Computed values

Q: What does r2SCAN give for ordered Sc₃In₀.₅Al₀.₅ (P4/mmm, no. 123)?
A: The ρλ along the worst axis is 23.9 ×10⁻¹⁶ Ω m² and the spin polarisation of the current is 23 %.

Task: estimate the r2SCAN result for MgWPd₆ (P4/mmm, no. 123).
Answer: mean Mg Bader volume 5.5 Å³, mean W Bader volume 13.7 Å³ and mean Pd Bader volume 16.8 Å³

Task: estimate the r²SCAN+rVV10 result for Rb₂NaI₃ (Immm, no. 71).
Answer: average Rb Bader charge 0.81 e, average Na Bader charge 0.88 e and average I Bader charge -0.84 e

Q: What does r²SCAN+rVV10 with HSE06 band edges give for the cubic MgTe₂(100)/orthorhombic ScAlN₂(010) [wurtzite (10-10)] heterojunction?
A: The hole barrier from MgTe₂ into ScAlN₂ is 1.79 eV and the electron barrier from ScAlN₂ into MgTe₂ is -0.68 eV.

Task: estimate the HISS result for K₂CuGa₃Se₆ (C2/c, no. 15) (geometry from r2SCAN plus rVV10 nonlocal correlation).
Answer: calculated minimum vertical gap between the valence and conduction bands 2.85 eV

Q: What does HSE06 give for Li₄OBr₂ (I4/mmm, no. 139) (ε = +2.25% along [110], all other strain components zero)?
A: The calculated band-gap energy is 5.90 eV.

Q: What does r²SCAN+U give for BaLa₈CoSi₆O₂₆ (P1, no. 1)?
A: The μ_Co is 2.69 μ_B.

Q: What does r2SCAN give for TaPt₂B (P2₁/m, no. 11)?
A: The cell volume per atom is 13.4 Å^3/atom.

Q: What does r²SCAN+rVV10 give for CsCoPuSe₃ (Cmcm, no. 63)?
A: The mean Cs Bader volume is 37.5 Å³, the mean Co Bader volume is 14.3 Å³, the mean Pu Bader volume is 20.4 Å³ and the mean Se Bader volume is 35.3 Å³.

Task: estimate the r²SCAN+rVV10 result for HgGeSe (Pmn2₁, no. 31).
Answer: energy above hull (E_hull) 83 meV atom⁻¹, cohesive energy E_c 2.59 eV per atom, mass density 7.41 g/cm³ and heat of formation with spin-orbit effects included -0.064 eV per atom

Q: What does HSE06 give for a random alloy of Cu3AsS1.5Se2.5 (I-42m)?
A: The calculated minimum vertical gap between the valence and conduction bands is 0.24 eV.

Task: estimate the r2SCAN result for Ni₂Zn₁₃ (P1̄, no. 2).
Answer: plasma frequency ω_p 5.92 eV, v_F,rms 8.47 ×10⁵ m/s, λ × ρ_0 12.6 ×10⁻¹⁶ Ω m², lowest free-carrier plasma energy 5.35 eV, highest plasma frequency ω_p in any direction 6.57 eV and resistivity–mean free path product along the best axis 11.0 ×10⁻¹⁶ Ω m²

Q: What does r2SCAN give for amorphous Si0.77La0.23OxNy (N/(N+O) = 0.23) (remark: a learned potential made the glass)?
A: The calculated E_gap (incl. tail states) is 3.199 eV.

Task: estimate the r2SCAN result for Rb₂SnO₂S (Cmcm, no. 63).
Answer: cell volume per atom 22.5 Å^3/atom

Task: estimate the r2SCAN result for Mg₂Ga (P6̄2m, no. 189).
Answer: plasma frequency ω_p 5.45 eV, v_F,rms 8.54 ×10⁵ m/s, λ × ρ_0 15.6 ×10⁻¹⁶ Ω m², lowest free-carrier plasma energy 3.87 eV, highest plasma frequency ω_p in any direction 7.68 eV and resistivity–mean free path product along the best axis 9.31 ×10⁻¹⁶ Ω m²

Q: What does r2SCAN give for C14 Laves phase HoRe₂?
A: The unscreened intraband plasma energy is 4.09 eV, the unscreened plasma energy (minimum over polarisation directions) is 3.90 eV, the plasmonic quality factor −ε_1/ε_2 at 633 nm is 0.27, the percentage of solar radiation absorbed by an opaque slab is 36 %, the daylight transmittance of a 10 nm film is 18 % and the mean imaginary part of the interband dielectric function from 800 to 2500 nm is 55.

Task: estimate the r²SCAN on a learned potential's paths result for interstitial lithium diffusion in M-LiTa₃O₈ (ion charge: 1, path: the easiest that leads in all three directions).
Answer: energy barrier for 3D migration 1.13 eV

Task: estimate the HSE06+SOC result for electrons in BiAlO3 (Pmc21).
Answer: absolute Seebeck coefficient S(T = 300 K) at doping level N = 1e+18 cm⁻³ -439 uV/K, absolute Seebeck coefficient S(T = 300 K) at doping level N = 1e+19 cm⁻³ -245 uV/K and absolute Seebeck coefficient S(T = 300 K) at doping level N = 1e+20 cm⁻³ -86 uV/K

Task: estimate the r²SCAN+U+rVV10 result for RbLiMnI₄ (I4̄, no. 82).
Answer: hole eff. mass (ab plane) 19 mₑ and hole effective mass along the c axis 11 mₑ

Task: estimate the r2SCAN result for BaLaZn₂Si₂ (P3̄m1, no. 164).
Answer: enthalpy of formation -0.60 eV per atom

Q: What does r2SCAN give for K2BaThO4 (P2/m)?
A: The conduction-band effective mass 3° off the bc-plane normal is 0.54 mₑ, the conduction-band effective mass along b is 0.63 mₑ and the electron effective mass at 3° from the c axis is 0.64 mₑ.

Experimentally, CsCuO (Ama2) has a volume of 25.60 Å³/atom (diffraction).
Task: estimate the r²SCAN+U result for CsCuO (Ibca, no. 73).
Answer: cell volume per atom 24.3 Å^3/atom

Task: estimate the B3LYP result for a neutral aluminum antisite on the phosphorus site (Al_P) in Ga₂AlN₂P (Imm2, no. 44) (30 atoms/cell).
Answer: calculated max. energy gap near E_F 1.928 eV and calculated E_LUMO − E_HOMO 1.928 eV

Q: What does MS2 give for NaSrBi (F4̄3m, no. 216)?
A: The cell volume per atom is 38.7 Å^3/atom.